Calculated properties

crystal, symmetry, system, theory, remark, result, experiment
orthorhombic MgRh2O4, "Pnma, #62", -, r2SCAN meta-GGA, -, energy above hull 59 meV/atom; cohesive energy 4.86 eV/atom; density 6.94 g/cm³, -
orthorhombic YPt2Zn3, "Imm2, #44", -, DFT (PBEsol), -, longitudinal speed of sound in a polycrystal 4.326 km/s; transverse speed of sound in a polycrystal 2.169 km/s; elastic Debye temperature 285.1 K, -
Lu2Cu2In, P4/mbm, -, r2SCAN meta-GGA, -, colour CIELAB (L*) 79; colour CIELAB (a*) 5; colour CIELAB (b*) 11; colour CIELAB (C*) 12, -
cubic Ba4Cu3SnO9, "Pm-3n, #223", -, r2SCAN meta-GGA, -, bulk modulus 123 GPa, -
monoclinic Ag2Te3Mo3O16, "C2, #5", "neutral oxygen vacancy (V(O)) (site 6 of 8), 24-atom host supercell", AK13, -, net spin moment of the cell 2 μB; largest spin moment on one atom 0.956 μB, -
dolomite-type SrSn(BO3)2, -, holes in the valence band, HSE06 + SOC, -, Seebeck coefficient at 300 K (doping 1e+18 per cm³) 751 μV/K; Seebeck coefficient at 300 K (doping 1e+19 per cm³) 552 μV/K; Seebeck coefficient at 300 K (doping 1e+20 per cm³) 355 μV/K; Seebeck coefficient at 300 K (doping 1e+21 per cm³) 167 μV/K, -
cubic Y3ScO6, "Ia-3, #206", "substitutional magnesium on the yttrium site (Mg(Y)), in the growth limit that most favours this defect", r2SCAN with HSE06 band edges, further charges may be stable, formation energy with Fermi level at valence band top (charge +1) 1.27 eV; formation energy with Fermi level at valence band top (charge 0) 2.18 eV; formation energy with Fermi level at valence band top (charge -1) 3.35 eV, -
orthorhombic SrRuO3, "Cmmm, #65", -, r2SCAN meta-GGA, -, "electrons per atom (filled shells, Ru 4d) 6.0; band centre from the Fermi level (filled shells, Ru 4d) -4.26 eV; electrons per atom (filled shells, O 2p) 5.0; band centre from the Fermi level (filled shells, O 2p) -4.37 eV", -
CdZnSi2SbP3, P1, -, MACE-MPA-0 (machine-learned potential), without LO-TO splitting, top optical phonon 415 cm-1, -
tetragonal Al2Cu, "I4/mmm, #139", -, PET-OMAD-S (machine-learned potential), -, volume 14.1 Å³/atom, Al2Cu (I4/mcm): volume 14.96 Å³/atom (diffraction)
tetragonal AgHg2AlS4, "I-42m, #121", "substitutional magnesium on the aluminum site (Mg(Al)), in the growth limit that most favours this defect", r2SCAN with HSE06 band edges, -, formation energy with Fermi level in mid gap 0.68 eV, -
trigonal SrCu2GeSe4, "P3221, #154", -, MACE-MPA-0+D3(BJ) (machine-learned potential), -, bulk modulus 50 GPa, -
orthorhombic NbTe3, "Cmcm, #63", (010) facet, the study of adsorption in HSE06+D4 (starting from r2SCAN's structures), -, adsorption energy of H by HSE06+D4 0.29 eV, -
tetragonal Pd4Au3Sn, "I4/mmm, #139", -, r2SCAN meta-GGA, -, states at the Fermi level per eV per atom of its element (Pd 4d) 0.29; states at the Fermi level per eV per atom of its element (Au 5d) 0.13; states at the Fermi level per eV per atom of its element (Sn 5s) 0.055; states at the Fermi level per eV per atom of its element (Sn 5p) 0.53, -
Sc2Pd3Ag, P4mm, +2% biaxial strain in the (001) plane, MACE-MPA-0 (machine-learned potential), -, "energy relative to the unstrained cell 5.701 meV/atom; mean in-plane stress, positive in tension 2.551 GPa", -
hexagonal Cu3Al, "P63/mmc, #194", -1.5% isotropic strain within the (10-10) plane, DFT (PBEsol), -, "density of states within about 0.2 eV of the Fermi level 0.308 states/eV per atom; energy relative to the unstrained cell 4.129 meV/atom; mean in-plane stress, positive in tension -3.832 GPa", -
H-terminated diamond(001)/Zr2Rh interface, -, -, r2SCAN meta-GGA, -, interface energy 1.78 J/m², -
RbFeS2, C2/c, -, GAM, -, net moment 0.00 μB/atom, -
cristobalite-type BAsO4, I-4, O vacancy, DD-RSH-CAM, -, transition level above valence band (+2/+1) 3.88 eV; transition level below conduction band (+2/+1) 5.65 eV; transition level above valence band (+1/0) 3.97 eV; transition level below conduction band (+1/0) 5.57 eV, -
tetragonal SrPd6As2, "P4/mmm, #123", -, r2SCAN meta-GGA, -, bulk modulus 79 GPa, -
ScFeCo2Sb2, Pmn21, -, r2SCAN meta-GGA, -, "sizes of spin moments (with spin-orbit coupling, Fe) 3.03 μB; net spin moment (with spin-orbit coupling) 3.01 μB per formula unit", -
tetragonal LaBiOS2, "P4/nmm, #129", -, HSE06 + SOC, -, "undoped conductivity over relaxation time (a, 600 K) 0.041 ×10¹⁸ per Ω m s; undoped conductivity over relaxation time (a, 900 K) 0.53 ×10¹⁸ per Ω m s", -
monoclinic KCrP2Se5S2, "C2, #5", -, r2SCAN+rVV10 shifted to the HSE06 gap, -, refractive index at long wavelengths 2.47; electronic permittivity 6.12; refractive index at 589 nm 2.70; birefringence at long wavelengths 0.217; birefringence at 589 nm 0.324; onset of direct absorption at 1 per μm 2.67 eV, -
Hf5WZn2, I4/mmm, -, HISS, -, computed band gap 0.00 eV, -